Thulium
Ionization energy: 6.18 eV

Ytterbium
Ionization energy: 6.25 eV

Lutetium
Ionization energy: 5.43 eV

Hafnium
Ionization energy: 6.83 eV